First-principles data

r2SCAN+U run on trigonal CsFeMo2O8 in P-3 finished: density = 3.83 g/cm³, energy above competing phases = -14 meV/atom
PBE run on tetragonal CoPdNi in I4mm finished: density of states within about 0.2 eV of the Fermi level = 1.109 states/eV per atom, mean Fermi velocity = 3.039 10⁵ m/s, spin polarisation near the Fermi level = -69.11 %, shear modulus (Hill average) = 82.51 GPa, Young's modulus (Hill average) = 215.6 GPa, elastic constant C11 = 322.9 GPa
r²SCAN run on Ba2Ca3Bi3O12 in P-62m finished: net magnetic moment = 0.00 μB per atom
r²SCAN run on aluminum nitride, under biaxial strain of +3.6% in the (0001) plane, other dimensions fixed finished: static dielectric constant = 9.0 [lab value: unstrained AlN (P63mc): static permittivity 9]
SCC-DFTB (tight binding) run on hcp Ag in P63/mmc, +3% uniaxial strain along [1-100], other dimensions held finished: density of states within about 0.2 eV of the Fermi level = 0.359 states/eV per atom, mean Fermi velocity = 11.03 10⁵ m/s, energy relative to the unstrained cell = 6.930 meV/atom, uniaxial stress, positive in tension = 3.717 GPa
r²SCAN run on Lu3Ge2F17 in P-1 finished: formation energy = -3.57 eV per atom
PET-OMAD-S (machine-learned potential) run on tetragonal strontium disilicide finished: volume = 22.0 Å³ per atom [lab value: volume 22.63 Å³/atom (diffraction)]
PBEsol, harmonic run on LiSn3 in F-43m, element: Li finished: root-mean-square displacement of Li along one axis at 298 K by PBEsol = 0.181 Å
GFN1-xTB (tight binding) run on 3C-silicon carbide in F-43m, uniaxial strain ∥ [110]: +2.4% finished: mean electron effective mass = 0.44 electron masses [lab value: unstrained SiC (zincblende, F-43m): electron mass 0.31 m_e]
r²SCAN run on cubic RbMoO3 in Pm-3m finished: formation energy = -2.12 eV per atom
SevenNet-l3i5 (machine-learned potential) run on hexagonal close-packed magnesium, biaxially strained by +0.5% in the (0001) plane finished: energy relative to the unstrained cell = 0.172 meV/atom, mean in-plane stress, positive in tension = 0.231 GPa
HSE06 run on rhombohedral InAlTeO6 in R3 finished: computed band gap = 3.87 eV
r²SCAN run on SrCaCu2O4 in I4/mmm finished: share of sunlight that a flat surface absorbs = 55 %, plasmonic quality −ε1/ε2 at 633 nm = 0.00, reflectance at 633 nm = 37 %, contrast of the reflectance between polarisations at 633 nm = 35 points
PBEsol run on double perovskite Ba2ZnMoO6 finished: lowest optical phonon at the zone centre (negative if imaginary) = 105.5 cm⁻¹, mean lattice thermal conductivity at 300 K = 3.779 W/(m K), mean lattice thermal conductivity at 300 K with a single isotope of each element = 3.812 W/(m K)
r2SCAN+rVV10 run on cubic Cs2PtH6 in Fm-3m finished: density = 4.45 g/cm³, energy above competing phases = -101 meV/atom, cohesive energy = 2.88 eV/atom
r²SCAN run on hexagonal KLiO in P6_3/mmc (remark: without LO-TO splitting) finished: highest zone-center phonon frequency = 549 cm⁻¹
at 0 K, r2SCAN+rVV10 run on tetragonal Li2SrGeS4 in I-42m finished: largest clamped Pockels coefficient r = 1.67 pm/V, largest clamped n³r = 16.4 pm/V, clamped n³r over the permittivity along the field in the best direction = 1.83 pm/V
PBEsol run on cubic ordered Ta0.5Nb0.5 in Pm-3m finished: resistivity at 300 K = 14.0 μΩ cm [lab value: Ta0.5Nb0.5 (alloy, Im-3m): resistivity 16.66 μΩ cm (300 K, drawn wire)]
r2SCAN+rVV10 run on trigonal KMgC3Sb in P-3m1 finished: volume = 19.3 Å³ per atom
r2SCAN+rVV10 run on RhSnS in P21/c finished: shear modulus = 75 GPa, Young's modulus = 189 GPa
MACE-MPA-0 (machine-learned potential) run on trigonal ordered Sc0.5In0.5N in P3m1, biaxially strained by +2.4% in the (0001) plane finished: volume = 15.5 Å³ per atom
PBEsol run on alpha-cesium bifluoride finished: elastic Debye temperature = 184.9 K
AM05 run on orthorhombic NbTiMo2 in Cmmm finished: density of states within about 0.2 eV of the Fermi level = 1.050 states/eV per atom, mean Fermi velocity = 4.079 10⁵ m/s
r2SCAN, of the electrons alone, at long wavelengths run on monoclinic TlSb5S8 in Pc finished: birefringence = 0.528, refractive index = 3.080